Compound & Space group & Theory & Mean atomic volume [A^3/atom] & experimental value \\
\hline
La$_{3}$O$_{3}$(PO$_{4}$) & C2/m, monoclinic & r²SCAN & 16.1 & - \\
CsLiPu$_{2}$Se$_{4}$ & Cmcm, orthorhombic & r²SCAN+rVV10 & 29.0 & - \\
zincblende GaSb & - & optB86b-vdW & 29.3 & - \\
PdSn$_{4}$ & Ccce, orthorhombic & r²SCAN & 24.1 & volume = 23.55 Å³/atom (diffraction) \\
Au$_{2}$ZnGa$_{2}$ & P6$_{3}$/mmc, hexagonal & r²SCAN & 18.6 & - \\
CaGa$_{2}$SnN$_{4}$ & I-42m, tetragonal & r²SCAN & 13.7 & - \\
RbCm$_{2}$F$_{8}$ & C2/m, monoclinic & r²SCAN & 15.4 & - \\
TiRhGa & P-62m, hexagonal & r²SCAN & 14.8 & - \\
ScMgV2Al3 & P-6m2 & r²SCAN & 17.1 & - \\
KZnFeF$_{6}$ & Imma, orthorhombic & r²SCAN+U & 15.4 & - \\
CsLi$_{17}$Nb$_{18}$O$_{36}$ & P-3m1, trigonal & r²SCAN & 9.8 & - \\
Ba$_{3}$SiO$_{3}$(PO$_{4}$)(OH) & C2, monoclinic & r²SCAN & 14.2 & - \\
D024 ZrPd$_{3}$ & P6$_{3}$/mmc, hexagonal & SCAN & 15.8 & volume = 15.74 Å³/atom (diffraction) \\
Mg$_{2}$Si & Fm-3m, cubic & LDA & 20.4 & volume = 21.22 Å³/atom (diffraction) \\
Au$_{2}$Co$_{2}$TeO$_{6}$ & C2/m, monoclinic & CHGNet 0.3.0 (machine-learned potential) & 14.3 & - \\
LiSr$_{4}$B$_{3}$N$_{6}$ & Im-3m, cubic & LDA & 13.9 & volume = 14.80 Å³/atom (diffraction) \\